First-principles data

crystal & symmetry & case & functional & remark & result & experiment \\
\hline
ScNbO4 & Cmc21 & - & DFT-PBEsol & - & lowest optical phonon at the zone centre (negative if imaginary) 15.72 cm⁻¹; mean electronic relative permittivity 5.254; long-wavelength refractive index (mean over directions) 2.292 & - \\
BaCaMgSbP & Cmc21 & Ni on Mg's site & r²SCAN+rVV10 with HSE06 band edges & - & zero phonon line (hole capture at charge -1) 0.75 eV; relaxation energy (hole capture at charge -1) 0.18 eV; mean phonon energy (hole capture at charge -1) 21 meV; lower bound on the Huang Rhys factor (hole capture at charge -1) 8.5; classical barrier to nonradiative capture (hole capture at charge -1) 0.46 eV; emission peak if radiative (hole capture at charge -1) 0.57 eV & - \\
triclinic IrTe7Br7 & P-1 & - & r²SCAN+rVV10 & - & mean Bader charge (Ir) -0.39 e; mean Bader charge (Te) 0.49 e; mean Bader charge (Br) -0.43 e & - \\
orthorhombic intermetallic NdNi2In & Pmma & - & DFT-r2SCAN & - & interband ε2 (3 eV) 11; interband ε2 (5 eV) 6.4 & - \\
tetragonal copper zirconium telluride (Cu4ZrTe4) & I-42m & at a temperature of 300 K & r²SCAN+rVV10 & - & lattice thermal conductivity within one 100 nm grain (a) 2.1 W/(m K); lattice thermal conductivity within one 100 nm grain (b) 2.1 W/(m K); lattice thermal conductivity within one 100 nm grain (c) 1.7 W/(m K) & - \\
a-SiO2 & - & vanadium replacing silicon, site-averaged value, EF = Ev, elemental references V (bcc, A2) and Si & DFT-r2SCAN & the same calculation in HSE06 failed its lab check; a learned potential made the glass & formation energy (charge +1) -0.33 eV; formation energy (charge 0) 1.82 eV; formation energy (charge -1) 6.08 eV; formation energy (charge -2) 13.16 eV & - \\
trigonal Rb2TeO3 & P321 & with the lattice vectors of Cs2TeO3 & DFT-r2SCAN & - & lowest optical phonon at the zone centre (negative if imaginary) 25.74 cm⁻¹; mean electronic relative permittivity 2.478; long-wavelength refractive index (mean over directions) 1.574; birefringence (extraordinary less ordinary index) -0.035 & - \\
triclinic CsHPO3F & P-1 & - & DFT-r2SCAN & - & electron effective mass 0.50 m_e & - \\
triclinic C20H14O10Zn & P-1 & - & r²SCAN+rVV10 & - & bulk over shear modulus 2.18; longitudinal sound speed 4.34 km/s; transverse sound speed 2.32 km/s; mean sound speed 2.59 km/s; Debye temperature 368 K; minimum lattice thermal conductivity 1.1 W/(m K) & - \\
CaCd2Cl6 & R3 & - & r²SCAN + spin-orbit coupling & - & valence spin splitting 21 meV; conduction spin splitting 0.00 meV & - \\
CaZnAs2 & P4/nmm & - & DFT-r2SCAN & - & absorption of a small sphere in water (400 to 700 nm) 13 μm²/μm³; absorption of a small sphere in water (700 to 1350 nm) 9.3 μm²/μm³ & - \\
tetragonal intermetallic ScPt6Al & P4/mmm & - & DFT-r2SCAN & - & nearest neighbours (Pt–Al) 2.74 Å; nearest neighbours (Pt–Pt) 2.74 Å; nearest neighbours (Sc–Pt) 2.79 Å & - \\
perovskite KMgF3 & Pm-3m & on the r2SCAN structure & r²SCAN with independent particles and HSE06's gap, at 589 nm & - & refractive index 1.42; birefringence 0.000 & refractive index 1.404 (powder, at 589 nm, grain immersion) \\
borcarite Ca4Mg[B4O6(OH)6](CO3)2 & - & negative charge carriers (e⁻) & HSE06 + spin-orbit coupling & - & highest power factor over relaxation time (300 K) 4.8 ×10¹⁰ W/(m K² s); highest power factor over relaxation time (600 K) 7.5 ×10¹⁰ W/(m K² s); highest power factor over relaxation time (900 K) 7.8 ×10¹⁰ W/(m K² s) & - \\
Sm4RhSn4 & C2/m & (100) surface & DFT-PBEsol & - & surface energy 1.06 J/m2 & - \\
monoclinic vanadium phosphide (VP4) & C2/c & at a temperature of 300 K & DFT-r2SCAN & - & median speed (heat carriers along the best direction) 3.4 km/s; median lifetime (heat carriers along the best direction) 17 ps & - \\
trigonal SnHfSSe3 & P3m1 & - & rVV10 & - & shear modulus (Hill average) 20.43 GPa; Young's modulus (Hill average) 51.45 GPa; elastic constant C11 107.9 GPa; elastic constant C12 27.49 GPa; elastic constant C13 13.64 GPa & - \\
orthorhombic Cs5SbS4Br2 & Amm2 & - & r²SCAN+rVV10 & - & calculated band gap 2.81 eV & - \\
monoclinic tin platinum oxide (SnPt2O6) & C2/m & two-dimensional (2D) nanosheet, 1 ML & HISS+SOC & - & electron effective mass 1.20 m_e & - \\
tetragonal cadmium tin selenide (CdSnSe2) & P4/mmm & - & DFT (LDA) & - & density of states within about 0.4 eV of the Fermi level 0.193 states/eV per atom; energy of mixing from CdSe and SnSe in the Fm-3m structure 6.924 meV/atom & - \\
tetragonal zirconium niobium vanadium silicide (Zr2NbVSi2) & P-4m2 & - & DFT-r2SCAN & the magnetic order is undecided & largest atomic moment 0.31 μB; magnetisation 0.00 T; size of the spin polarisation at Fermi level 0.00 %; lead of parallel spins over the best other order -1 meV per magnetic atom & - \\
monoclinic Ba2SiSe4 & P2_1/m & point defect Br_Se, Wyck. 2e, frac. coords 0.64 0.25 0.95, defect's lowest-energy growth limit & r²SCAN+rVV10 with HSE06 band edges & - & formation energy with Fermi level in mid gap 1.25 eV & - \\
tetragonal PtCrSbO6 & P4_2nm & - & r²SCAN+U & - & energy above hull 0.0 meV/atom; density 7.91 g/cm³; formation energy with spin-orbit coupling -1.580 eV/atom & - \\
hexagonal barium zinc silicide (BaZn2Si) & P6_3/mmc & with the lattice vectors of BaLi2Si & DFT-r2SCAN & - & density of states within about 0.2 eV of the Fermi level 0.341 states/eV per atom & - \\
cubic intermetallic CuSnBi & F-43m & external pressure of 1.5 GPa & HSE12 & - & calculated band gap 0.00 eV & - \\
monoclinic Os3As2S4 & P2_1/c & - & DFT-r2SCAN & - & density 9.60 g/cm³; energy above competing phases 82 meV/atom; cohesive energy 5.03 eV/atom & - \\
trigonal Mg2ScN2H & P-3m1 & - & DFT-r2SCAN & - & calculated band gap 1.38 eV & - \\
trigonal AlSiP & P3m1 & -3% (0001) biaxial strain & rSCAN & - & volume 19.5 Å³/atom & - \\
Ba0.9Sc0.1O1.05 in contact with 4H-SiC & - & - & r²SCAN with hybrid band edges & a learned potential made the glass; this method failed a lab check: barrier for electrons & electron barrier -0.681 eV & - \\
tetragonal GeS & P4/nmm & - & r²SCAN+rVV10 & - & electron mass (in the ab plane) 0.16 m_e; electron mass (along c) 0.70 m_e & - \\
orthorhombic lanthanum yttrium cobalt germanide (LaYCo2Ge4) & Amm2 & - & DFT-r2SCAN & - & field gradient Vzz (La) 4.23 ×10²¹ V/m²; field gradient's asymmetry (La) 0.62; quadrupole coupling size (La) 21.0 MHz; highest NQR line (La) 4.33 MHz; field gradient Vzz (Y) 1.73 ×10²¹ V/m²; field gradient's asymmetry (Y) 0.51 & - \\
hexagonal SrYSi4N7 & P6_3mc & (11-20) surface plane, outermost layer N (out of SiN2), subsurface SiN (out of SiN2) and SrYSi2N3 & DFT-r2SCAN & - & surface energy 1.82 J/m2 & - \\